How well do first-principles methods describe K2UO4 (I4/mmm)?

Lattice constant a
- calculated, DFT (PBEsol): 4.318 Å
- calculated, HSE06 hybrid DFT: 4.345 Å
- calculated, r2SCAN meta-GGA: 4.34 Å
- lab: 4.335 Å (α)
- lab: 4.34 Å (K2NiF4 type)
- lab: 4.332 Å (K2NiF4 type)
- lab: 4.332 Å (powder, 295 K, X-ray diffraction)

Formation energy
- calculated, r2SCAN+D3(BJ): -2.871 eV/atom
- calculated, r2SCAN+rVV10: -2.872 eV/atom
- calculated, r2SCAN+D3(BJ)-ATM: -2.875 eV/atom
- calculated, SevenNet-0 (machine-learned potential): -2.723 eV/atom
- calculated, HSE06 hybrid DFT: -2.787 eV/atom
- calculated, DFT (PBE): -2.653 eV/atom
- calculated, r2SCAN meta-GGA: -2.853 eV/atom
- calculated, DFT (PBEsol): -2.664 eV/atom
- calculated, MACE-MPA-0 (machine-learned potential): -2.816 eV/atom
- calculated, revTPSS: -2.614 eV/atom
- lab: -1920.7 kJ/mol, or -2.8438 eV/atom (formation enthalpy, 298.15 K, solution calorimetry)

Volume
- calculated, revTPSS: 18.05 Å³/atom
- calculated, MACE-MPA-0 (machine-learned potential): 18.37 Å³/atom
- calculated, CHGNet 0.3.0 (machine-learned potential): 18.21 Å³/atom
- calculated, LDA+U+SOC: 16.89 Å³/atom
- calculated, DFT (PBE): 18.27 Å³/atom
- calculated, r2SCAN meta-GGA: 17.76 Å³/atom
- calculated, r2SCAN+rVV10+SOC: 17.43 Å³/atom
- calculated, SevenNet-0 (machine-learned potential): 18.23 Å³/atom
- calculated, DFT (PBEsol): 17.54 Å³/atom
- calculated, r2SCAN+rVV10: 17.5 Å³/atom
- calculated, r2SCAN+D3(BJ)-ATM: 17.58 Å³/atom
- calculated, HSE06 hybrid DFT: 17.76 Å³/atom
- calculated, r2SCAN+D3(BJ): 17.53 Å³/atom
- calculated, HISS+SOC: 17.48 Å³/atom
- lab: 17.62 Å³/atom (diffraction)

Lattice constant c
- calculated, HSE06 hybrid DFT: 13.17 Å
- calculated, DFT (PBEsol): 13.17 Å
- calculated, r2SCAN meta-GGA: 13.2 Å
- lab: 13.1 Å (K2MgF4 type)
- lab: 13.188 Å (powder, 295 K, X-ray diffraction)
- lab: 13.13 Å (α)